DFT results

Within DFT (r2SCAN), NiPd3Cu4 (space group Immm, orthorhombic) is found to have a volume of 12.8 Å³/atom.
Within rev-vdW-DF2, SrCu (space group P63/mmc, hexagonal) is found to have a volume of 30.5 Å³/atom.
rock-salt SnSe (space group Fm-3m) was studied in r2SCAN+rVV10, where its volume equals 26.8 Å³/atom. When SnSe (Fm-3m) is measured, the volume is 27.27 Å³/atom (diffraction).
ZnBe15Te8S8 (space group C2, monoclinic) was studied in r2SCANh, where its volume equals 18.4 Å³/atom.
InAl2N3 (space group Imm2, orthorhombic) ((010) biaxial strain, ε = +0.5%) was studied in GAM, where its volume equals 12.4 Å³/atom.
GeTeSe (space group P-4, tetragonal) was studied in r2SCAN+rVV10, where its volume equals 30.3 Å³/atom.
Within DFT (r2SCAN), Ti3CoRh2 (space group P4/mmm, tetragonal) is found to have a volume of 14.3 Å³/atom.
W6Ge (space group P21/m, monoclinic) was studied in DFT (r2SCAN), where its volume equals 15.9 Å³/atom.
Within MS-B86bl, PtAlGe (space group F-43m, cubic) (remark: doubtful: the cell may not be fully relaxed) is found to have a volume of 17.5 Å³/atom.
Within DFT-PBEsol, Na3Sr3AsSb2 (space group P-62m) (at 4.5 GPa) is found to have a volume of 26.5 Å³/atom.
Within DFT (r2SCAN), YVCo3 (space group R-3m) is found to have a volume of 15.6 Å³/atom.
Within revPBE, palladium(II) selenide (space group P42/mbc, tetragonal) is found to have a volume of 21.0 Å³/atom. When it is measured, the volume is 19.50 Å³/atom (153 K, diffraction).
Hf7OsO16 (space group Fm-3m, cubic) was studied in r2SCAN0, where its volume equals 10.5 Å³/atom.
Within r2SCAN+rVV10, RbAsS2 (space group C2/c, monoclinic) is found to have a volume of 30.1 Å³/atom.
Within DFT-PBEsol, MoRh3Al2 (space group P4/mmm, tetragonal) (-1.5% [001] uniaxial strain) is found to have a volume of 13.4 Å³/atom.
Cs2Tm2US6 (space group C2/m) was studied in r2SCAN+rVV10, where its volume equals 30.4 Å³/atom.
CdI2-type tin(IV) selenide (at 1 gigapascals) was studied in r2SCAN+D3(BJ), where its volume equals 25.4 Å³/atom. Measurements on SnSe2 (P-3m1) at ambient pressure find a volume of 25.64 Å³/atom (diffraction).
Ag2Zn11Al3 (space group P-6m2, hexagonal) was studied in r2SCAN+rVV10, where its volume equals 14.7 Å³/atom.
Sc2CoNiZn2 (space group Pmma) was studied in PET-OMat-S (machine-learned potential), where its volume equals 15.1 Å³/atom.
Within DFT (r2SCAN), rock-salt chromium monosulfide is found to have a volume of 16.1 Å³/atom. Measurements on CrS (P63/mmc) find a volume of 14.81 Å³/atom (diffraction).
Within DFT (r2SCAN), Ni2PdPt (space group Cmmm, orthorhombic) is found to have a volume of 13.1 Å³/atom.
Within DFT-PBEsol, Mg2C3 (space group Pnnm) is found to have a volume of 12.5 Å³/atom.
AlYZn4 (space group P6/mmm) was studied in DFT (r2SCAN), where its volume equals 17.3 Å³/atom.
Within DFT-PBEsol, ZrTiSn2Se2 (space group P4mm) is found to have a volume of 20.5 Å³/atom.